First-principles data

Formula	Symmetry	Case	Functional	Remark	Result	experiment
Ca$_3$Pd$_2$Cu$_7$	R$\bar{3}$m	-	r²SCAN	-	L* (CIELAB colour) 79; redness (a*) 3; b* (CIELAB color) 4; C*$_{ab}$ 5	-
SrLa$_2$PuAs$_4$	P2/m	-	r2SCAN+rVV10	-	volume per atom 28.6 Å^3/atom	-
PbCuAgGeS$_3$Se	P1	-	HSE	-	volume per atom 23.4 Å^3/atom	-
InVO4	Cmcm	-	HSE	-	calculated bandgap 4.66 eV	-
Hf$_4$In$_5$Al	P4/m	-	r²SCAN	-	per-atom electron population of the occupied Al(3p) states 2.0; occupied Al 3p band center relative to the Fermi level -3.53 eV	-
Nb2PdSi2	Immm	-1.5% uniaxial strain along [100]	PET-OMat-S (machine-learned potential)	-	frequency of the lowest Γ-point optical mode (negative values denote imaginary frequencies) 86.81 cm^-1	-
Rh$_5$Ge$_3$	P6$_3$/mcm	-	r²SCAN	-	volume per atom 14.8 Å^3/atom	-
Cs$_3$Er$_2$I$_9$	P6$_3$/mmc	-	r2SCAN and r2SCAN+rVV10	-	highest polar LO phonon frequency 168 cm^-1	-
zinc-blende magnesium selenide	-	-	a model fitted to full electron-phonon transport (PBEsol, on bands fitted to HSE06's)	-	maximum n-type power factor (direction-averaged, from a model fitted to full matrix elements) 3.6 μW/(cm K²)	-
NaNi$_2$Al$_2$SbSi$_2$O$_{12}$	P$\bar{1}$	-	r2SCAN+U	-	largest site-resolved magnetic moment 1.69 μB; saturation magnetic polarisation J$_s$ 0.00 T; energy change from FM to the most stable non-FM ordering -2 meV per magnetic atom	-
CaRhBi	Pnma	(110) surface, 7.9 Å film	GGA-PBEsol	-	E$_{surf}$ 1.09 J/m²	-
α-YDS	-	temp. 600 K	r²SCAN	-	phononic part of the thermal conductivity for heat flow along the crystallographic a axis 1.6 W m-1 K-1; lattice thermal conductivity κ$_l$ in the b direction 1.5 W m-1 K-1; lattice thermal conductivity along [001] 1.4 W m-1 K-1	-
SrZnP$_{14}$	Pnma	-	HSE	-	calculated bandgap 1.80 eV	-
hexagonal Ru(10$\bar{1}$1)/orthorhombic AlInN$_2$(010) [wurtzite (10-10)]	-	-	r2SCAN+rVV10	this method failed a lab check: work of separation	ideal work of separation 2.85 J/m²	-
MgHgSe$_2$	Cm	-	r2SCAN+rVV10	-	per-atom electron population of the occupied Hg(5d) states 9.9; band center ε_5d − E$_{VBM}$ of occupied Hg states -6.35 eV; per-atom electron population of the occupied Se(4p) states 5.2; band center ε_4p − E$_{VBM}$ of occupied Se states -1.97 eV	-
Ba2MgPd4Sb3	P-4m2	-	r²SCAN	-	heat of formation -0.87 eV atom⁻¹	-
Cu$_2$C$_5$NH$_4$SBr	Pc	-	r²SCAN	-	second-order elastic constant C$_{46}$ -4.8 GPa	-
Y$_3$GaS	P2$_1$/m	-	r2SCAN+rVV10	-	heat of formation -1.20 eV atom⁻¹	-
Tl3PaBr7	Cm	-	r2SCAN+rVV10	-	electron effective mass m$_n$* (density of states) 14 m₀; effective density of states in the conduction band at 300 K 1.3e+21 cm⁻³; splitting between the lowest CB and the next like-spin CB 0.00 eV; energy separation to the opposite-spin conduction band minimum 0.51 eV; valence band DOS mass 17 m₀; effective density of states for holes at T = 300 K 1.7e+21 cm⁻³	-
ScInCl$_6$	C2	-	r2SCAN+rVV10	-	layer thickness between outermost atomic planes 2.87 Å; basal spacing of the crystal 5.91 Å; shortest interlayer contact 3.66 Å	-
Sc$_6$GeTe$_2$Se$_3$	C2/m	-	r²SCAN	-	minimum scandium–germanium bond distance d$_{min}$ 2.67 Å; minimum scandium–selenium bond distance d$_{min}$ 2.70 Å; minimum scandium–tellurium bond distance d$_{min}$ 2.94 Å	-
Ca2InSbO6	C2/m	-1.6% biaxial strain in the (100) plane	RS-DDH	-	calculated direct gap E$_g$,dir 5.002 eV	unstrained Ca2InSbO6 (P21/c): band gap 4.5 eV (powder, diffuse reflectance)
YZrSb	P4/nmm	-	r2SCAN+rVV10	-	per-atom electron population of the occupied Sb(5p) states 3.7; occupied Sb 5p band center relative to the Fermi level -3.44 eV	-
BaLa$_4$Au$_5$	P4/mmm	-	r²SCAN	-	N(E$_F$) with SOC 0.71 per eV per atom	-